First-principles data

Formula, Symmetry, Case, Functional, Result, expt.
Sr2Ni4Ga3Sn, P-4m2, -, r²SCAN, shear modulus of elasticity 31.3 GPa; Young's modulus 83.6 GPa; ν 0.34; volumetric mass density 6.68 g/cc; B 85.0 GPa; universal anisotropy index A^U 0.43, -
Hf5MnFe4, "P4/mmm, no. 123", -, r²SCAN, density of states at the Fermi level with spin-orbit coupling 0.54 per eV per atom; cohesive energy including spin-orbit coupling 5.29 eV/atom, -
TbMgCo4, "F-43m, no. 216", -, r²SCAN, per-atom electron population of the occupied Tb(5d) states 2.9; DOS-weighted average of E − EF over occupied Tb 5d states -2.64 eV; per-atom electron population of the occupied Co(3d) states 7.8; DOS-weighted average of E − EF over occupied Co 3d states -2.54 eV, -
Al2GeS, I-42d, -, "r2SCAN with the gap of HSE06, with independent particles", extinction coefficient k of the film at 193 nm 2.29; thin-film refractive index (n) at λ = 193 nm 1.63, -
orthorhombic Bi2S3, -, at 4 GPa, HSE06+D3(BJ), computed energy band gap 1.73 eV, Bi2S3 (Pnma) at ambient pressure: band gap 1.3 eV (direct)
Na4HgP2, R-3m, at 300 K, r2SCAN+rVV10, median heat-carrier MFP 19 nm; median group velocity of heat-carrying phonons 2.1 km/s; median lifetime of the phonons responsible for heat conduction 11 ps, -
Sr2LaF8, "Immm, no. 71", -, r²SCAN, ⟨V_Bader⟩(Sr) 15.7 Å³; ⟨V_Bader⟩(La) 17.2 Å³; ⟨V_Bader⟩(F) 13.0 Å³, -
CaAl2S4, "I422, no. 97", +1.6% uniaxial strain along [100], HSEsol, computed energy band gap 4.49 eV, "unstrained CaAl2S4 (Fddd): band gap 4.83 eV (single crystal, 13 K, optical absorption)"
MnAg2Au8, "C2/m, no. 12", -, r²SCAN, C11 180 GPa; C12 127 GPa; C13 108 GPa; C22 164 GPa; C23 125 GPa; C33 183 GPa, -
AgCl, P63/mmc, -, vdW-DF3-opt1, wavenumber of the lowest-lying optical phonon at the Brillouin zone centre (negative if imaginary) -56.46 cm⁻¹, -
Cs2KLuF6, Fm-3m, -, r²SCAN, per-atom electron population of the occupied Lu(4f) states 14; centroid of the occupied Lu 4f PDOS (E_VBM = 0) -0.27 eV; per-atom electron population of the occupied F(2p) states 5.7; centroid of the occupied F 2p PDOS (E_VBM = 0) -1.90 eV, -
ordered Mg0.5Zn0.5Cu, "Fm-3m, no. 225", -, r²SCAN, free-carrier plasma frequency 8.99 eV; root-mean-square Fermi velocity 12.8 ×10⁵ m/s; ρλ 7.82 ×10⁻¹⁶ Ω m², -
Mg7Bi5, "C2/m, no. 12", -, r2SCAN+rVV10, enthalpy of formation -0.22 eV/atom, -
EuCuSBr, "P4/nmm, no. 129", -, GGA-PBEsol, total magnetic moment per atom 1.72 μB per atom, -
Na2O, Fm-3m, "temperature: 300, grain: 20", Boltzmann equation in the hybrid HSE06, average lattice thermal conductivity at room temperature from the Boltzmann transport equation (HSE06) 9.18 W/m-K; lowest directional lattice thermal conductivity at room temperature from the Boltzmann transport equation with HSE06 9.18 W/m-K; max-to-min anisotropy ratio of the phonon thermal conductivity at room temperature from HSE06 BTE calculations 1.00; HSE06 mean relative line width of the phonon modes at room temperature from the Peierls-Boltzmann equation 5.14 %; off-diagonal fraction κOD/κL at room temperature from phonon Boltzmann transport at the HSE06 level 3.87 %; average lattice thermal conductivity at room temperature for a grain size of 20 nm (HSE06) 5 W/m-K, -
La6Nb5SiO24, P-1, -, r²SCAN, shear modulus of elasticity 39 GPa; Young's modulus 105 GPa, -
Sc10Ge3Te3, "P-62m, no. 189", -, r²SCAN, total magnetic moment per atom 0.20 μB per atom, -
TaPt2S3Se3, "P3m1, no. 156", -1.6% uniaxial strain along [1-100], r2SCAN+D3(BJ), mean atomic volume 20.5 Å³/atom, -
ScRhIr2B, "P4/mmm, no. 123", -, r²SCAN, unscreened Drude plasma energy 3.82 eV; ħω of the lowest plasmon 14.49 eV; solar absorptance at zero transmittance 49 %; light transmittance τv of a 10 nm layer 21 %; width of the hyperbolic region 0.00 eV; avg. Im ε_inter for λ from 800 to 2500 nm 17, -
YPSe3S, "P-1, no. 2", "N substituting for Se, site 2i at 0.12 0.53 0.77", r2SCAN+rVV10 with HSE06 band edges, ε(0/-) − Ev 0.80 eV; Ec − ε(0/-) 1.34 eV, -
CaPt3Si2, C2/m, -, r²SCAN, shear modulus of elasticity 51.2 GPa; Young's modulus 137 GPa; ν 0.34; volumetric mass density 10.8 g/cc; B 141 GPa; universal anisotropy index A^U 0.67, -
NaTlReBr6, "P-31c, no. 163", -, r2SCAN+rVV10, mn* parallel to the (001) plane 4.9 m0; electron effective mass along the c axis 5.9 m0, -
ScNbC2, P63/mmc, -, r²SCAN, minimum niobium–carbon bond distance d_min 2.24 Å; minimum scandium–carbon bond distance d_min 2.31 Å, -
Li2BaSiO4, I-42m, -2% biaxial strain in the (100) plane, r2SCAN+rVV10, mean atomic volume 12.0 Å³/atom, "unstrained Li2BaSiO4 (P63cm): volume 12.55 Å³/atom (298 K, diffraction)"
Sr6Sc2Al4O15, C2, "(201) surface, ending in O (out of SrAlO) over SrO, SrAl (out of SrAlO) and O, from the bulk band edges", r²SCAN, conduction band minimum below the vacuum level 1.53 eV, -
La2Ru2In, "Immm, no. 71", -, r²SCAN, ⟨V_Bader⟩(La) 22.7 Å³; ⟨V_Bader⟩(Ru) 24.5 Å³; ⟨V_Bader⟩(In) 24.1 Å³, -
Ag2Ga2Te3Se, "C2, no. 5", -, r2SCAN+rVV10, "effective mass of holes at 27° to the bc-plane normal 0.22 m0; b-axis hole mass mh,b 0.58 m0; hole effective mass at 27° from the c axis 0.76 m0", -
C12H7O3F, "P-1, no. 2", -, HSE06+D3, computed direct band gap 3.76 eV; volumetric mass density 1.58 g/cc; energy above the convex hull of competing phases 282 meV/atom, -
VCo2Zn, "Fm-3m, no. 225", -, r2SCAN + spin-orbit coupling, orbital magnetic moment of cobalt with spins along c 0.044 Bohr magnetons; Co orbital moment for magnetization along the a axis 0.044 Bohr magnetons, -
Sc3O, "P6322, no. 182", "+1.5% biaxial strain in the (0001) plane, other dimensions held", r²SCAN, average nearest-neighbor distance ⟨dNN⟩ 2.269 Å; shortest O nearest-neighbour distance 2.269 Å; d_max from O to its first coordination shell 2.269 Å, -
V5Cr, "Cmmm, no. 65", -, r²SCAN, Curie–Weiss temperature 23 K, -
Ni2CuSb, "I4/mmm, no. 139", -, r²SCAN, "resistivity × MFP, worst axis 7.69 ×10⁻¹⁶ Ω m²", -